compound & space group & case & experiment & functional & result \\
\hline
Eu2VO4 & I4/mmm, #139 & - & - & DFT (r2SCAN) & G 78 GPa; E-modulus 202 GPa \\
Li2(NH3)CN2 & P1, #1 & - & - & derived from perturbation theory for the dielectric response (r2SCAN) & in-plane birefringence Δn 0.250 \\
K2NiF6 & Fm-3m & - & formation enthalpy = -1963 kJ/mol (at 298 K, by solution calorimetry) & r2SCAN+rVV10 & formation energy -2.53 eV per atom \\
RbTlTiO3 & Cmcm, #63 & - & - & hybrid DFT (HSE06) & theoretical band-gap energy 4.15 eV \\
Ta2RhAl5 & P4/mmm, #123 & - & - & DFT (r2SCAN) & theoretical band-gap energy 0.00 eV \\
LiGdSiS4 & I-4, #82 & - & - & DFT (r2SCAN) & E(lowest non-FM order) − E(FM) -3 meV per magnetic atom \\
HfZr2C2N & P3m1, #156 & - & - & DFT (PBEsol) & ρ(300 K) 11.2 μΩ-cm \\
Rb2Co2O5 & R32, #155 & - & - & r2SCAN+U & crystallographic density D_x 3.37 g/cm^3 \\
Tl4SnS3 & I4/mcm, #140 & - & - & r2SCAN+rVV10 & formation energy -0.36 eV per atom \\
HfTa12O29 & I-4m2, #119 & - & - & DFT (r2SCAN) & magnetic moment 0.00 Bohr magnetons per atom \\
zincblende AlAs & F-43m, #216 & pressurized to 8 GPa & AlAs (F-43m) at ambient pressure: band gap = 2.15 eV (300 K) & GW (G0W0@PBE) & theoretical band-gap energy 1.89 eV \\
MoCoP & Pnma, #62 & (012) surface & - & DFT (r2SCAN) & electron work function 4.33 eV \\
HfTiCu2Ge2 & I4mm, #107 & - & - & DFT (PBEsol) & cell parameter a 3.683 Å; c-axis lattice parameter 13.21 Å; crystallographic density D_x 9.245 g/cm^3; average nearest-neighbor distance ⟨d_NN⟩ 2.551 Å; minimum interatomic distance 2.491 Å \\
C15 PuNi2 & - & - & volume = 15.29 Å³/atom (diffraction) & DFT (PBE) & average volume per atom 15.1 Å3/atom \\
TlAlO2 & R-3c, #167 & - & - & hybrid DFT (HSE06) & theoretical band-gap energy 3.42 eV \\
In4Se3S & P3m1 & - & - & PBE+D3(BJ) & lowest q = 0 optical phonon frequency ν_opt (minus sign if imaginary) 20.62 cm-1 \\
ScAlN2 & P-4m2, #115 & in the unit cell of GaAlN2 & - & DFT (PBEsol) & lowest q = 0 optical phonon frequency ν_opt (minus sign if imaginary) 263.5 cm-1; average high-frequency dielectric constant 5.967; mean long-wavelength refractive index 2.443; extraordinary minus ordinary refractive index 0.042 \\
W3MoSe8 & Pmm2 & +3% biaxial strain in the (010) plane, other dimensions held & - & optB88-vdW & average electron effective mass 0.62 mₑ \\
ScAl2N3 & I-4m2, #119 & - & - & SCAN & average electron effective mass 0.48 mₑ \\
SrCd2In2 & I4/mmm, #139 & wavelength: 300, thickness: 10 & - & DFT (PBEsol) & CIELAB chroma C*_ab 6; integrated solar absorptance A_sol of an optically flat surface 33 %; visible light transmission (VLT) at 10 nm film thickness 22 %; width of the energy window where the principal components of Re ε differ in sign 0.00 eV; absolute reflectance anisotropy between polarizations at 300 nm 0 points \\
monoclinic YNbO4 & - & - & optical gap = 4.4 eV (luminescence excitation spectrum), density = 5.52 g/cm³ & hybrid DFT (HSE06) & theoretical direct gap E_g^dir 5.44 eV; crystallographic density D_x 5.56 g/cm^3; energy above the lowest-energy combination of other phases -98 meV per atom \\
BeGeF4 & P21, #4 & - & - & r2SCAN+rVV10 & crystallographic density D_x 3.15 g/cm^3; cohesive energy 4.75 eV per atom \\
CaZnTi2O6 & P42mc, #105 & - & - & r2SCAN with independent particles and HSE06's gap, at 589 nm & birefringence at 589 nm (if below the direct band gap) 0.031; refractive index n at 589 nm (below the direct band gap) 2.38 \\
BaP3 & C2/m, #12 & - & - & r2SCAN, of the electrons alone, at long wavelengths & linear birefringence 0.315; optical index n 2.976 \\